Simulation summary

monoclinic Al2 Te5 (#12) by G₀W₀@r2SCAN (with r2SCAN's spin-orbit coupling added) => calculated least direct gap by G0W0 with spin-orbit coupling 1.75 eV, calculated excess of the least direct gap over the band gap by G0W0 with spin-orbit coupling 0.20 eV
CaFI on MoSeS by HSE06 with r2SCAN's spin-orbit shift => calculated lower sheet's gap 1.94 eV, calculated upper sheet's gap 5.25 eV
V3Ge on Ge(110) by r2SCAN => interface energy 0.97 J/m²
Sr2MgIn12 (P4/nbm) by r2SCAN => formation energy -0.28 eV/atom
alpha-thorium dicarbide by vdW-DF3-opt2 => formation energy -0.33 eV/atom [measured: formation enthalpy = -117.2 kJ/mol (monoclinic, 298 K)]
rhombohedral Na1 S2 Sn1 (#166) by r2SCAN => daylight through a 10 nm film 78 %, width of hyperbolic range 0.37 eV, mean interband ε2 from 800 to 2500 nm 0.00
Rb3EuV2O8 (P-3m1) by HSE06 => calculated least direct gap 3.49 eV
SrMg2Ir (Cmcm) by r2SCAN => colour CIELAB (L*) 78, colour CIELAB (a*) 2, colour CIELAB (b*) 1, colour CIELAB (C*) 2
amorphous (SiO₂)₀.₇₁(Al₂O₃)₀.₁₈₇(Y₂O₃)₀.₁₀₃ by r2SCAN (remark: a learned potential made the glass) => formation energy -3.095 eV/atom
rhombohedral Ba1 Ca2 O8 V2 (#166) by r2SCAN shifted to the HSE06 gap => onset of direct absorption at 1 per μm 5.33 eV, calculated onset above band gap 0.23 eV, onset of direct absorption at 10 per μm 5.36 eV, direct absorption at 589 nm 0.00 per μm, efficiency of an ideal solar cell 0.5 μm thick by direct absorption 0.0 %
monoclinic Fe1 Li4 O6 Pb1 (#5) by r2SCAN+U => energy above hull 36 meV/atom, density 5.48 g/cm³, formation energy with spin-orbit coupling -1.703 eV/atom
orthorhombic Au2 Cu1 Ni1 Sn2 (#71), +1.5% strain applied along the [001] axis by r2SCAN => lowest optical phonon at the zone centre (negative if imaginary) 50.48 cm⁻¹
monoclinic Cl4 Cs2 F2 W1 (#12) by r2SCAN+U+rVV10 => Neel temperature 1.9 K, mean field temperature 7.0 K, Curie Weiss temperature -6.8 K, magnon bandwidth 1.8 meV, fastest magnon speed 1.8 km/s
monoclinic Ce1 Cu1 Pb1 Se4 (#11) by r2SCAN => states at the Fermi level per eV per atom of its element (Pb 6s) 0.003, states at the Fermi level per eV per atom of its element (Pb 6p) 0.018, states at the Fermi level per eV per atom of its element (Ce 5d) 0.041, states at the Fermi level per eV per atom of its element (Ce 4f) 2.71, states at the Fermi level per eV per atom of its element (Cu 3d) 0.12, states at the Fermi level per eV per atom of its element (Se 4p) 0.11
TiNiBi (Pmma) by r2SCAN+rVV10 => field gradient Vzz (Ti) 2.44 ×10²¹ V/m², field gradient's asymmetry (Ti) 0.80, quadrupole coupling size (Ti) 14.6 MHz, highest NQR line (Ti) 2.90 MHz, field gradient Vzz (Ni) 7.32 ×10²¹ V/m², field gradient's asymmetry (Ni) 0.39
tetragonal Ir1 Ni2 Rh3 (#123) by r2SCAN => plasma frequency 5.94 eV, rms Fermi velocity 4.17 ×10⁵ m/s, resistivity times mean free path 6.26 ×10⁻¹⁶ Ω m², lowest plasma frequency 4.00 eV, highest plasma frequency 6.70 eV, resistivity times mean free path along best axis 4.88 ×10⁻¹⁶ Ω m²
inverse spinel CuFe2O4 (Imma), at 300 K by r2SCAN+U => lattice thermal conductivity (a) 18 W/(m K), lattice thermal conductivity (b) 19 W/(m K), lattice thermal conductivity (c) 12 W/(m K) [measured: CuFe2O4 (phase not stated): thermal conductivity = 6.28 W/(m K) (298 K, approximate)]
monoclinic Ga8 Sr3 (#12), Sn_Ga center (site 2 of 4), site fraction 1/24 by PBEsol => density of states within about 0.4 eV of the Fermi level 0.367 states/eV per atom
Si2N2O (Cmc21), O on N's site next to interstitial H by HSE06 (remark: O_N–H_i(+2) is lower with its parts further apart) => binding energy (positive if they attract) (Fermi level at the valence band's top) -1.05 eV
orthorhombic gadolinium tungstate (#32) by r2SCAN => energy above hull 23 meV/atom, cohesive energy 6.70 eV/atom, density 5.98 g/cm³, formation energy with spin-orbit coupling -2.804 eV/atom [measured: Gd2W3O12 (C2/c): density = 7470 kg/m³, or 7.47 g/cm³, formation enthalpy = -4607 kJ/mol, or -2.809 eV/atom (298 K)]
amorphous SiO2/largely crystalline HfO2 with an oxide layer of 75% Ra and 25% Dy by r2SCAN with HSE06's opening (remark: a learned potential made the glass; 4f levels left out) => calculated slab gap 4.556 eV
triclinic Cd(C₂H₆OS)₂(SCN)₂ (#2) by r2SCAN + spin-orbit coupling => valence spin splitting 0.00 meV, valence spin splitting coefficient α 0.00 eV Å, conduction spin splitting 0.00 meV, conduction spin splitting coefficient α 0.00 eV Å
tetragonal Bi2 Cl1 O4 Yb1 (#123) by r2SCAN => magnetic moment 0.00 μB/atom [measured: saturation moment per atom = 0.225 μB (tetragonal P4/mmm, powder, in a saturating field, 0.4 K, isothermal magnetization up to 70 kOe)]
BaMo2(PO4)3 (R-3c) by r2SCAN => calculated whole band gap of the insulating spin 4.36 eV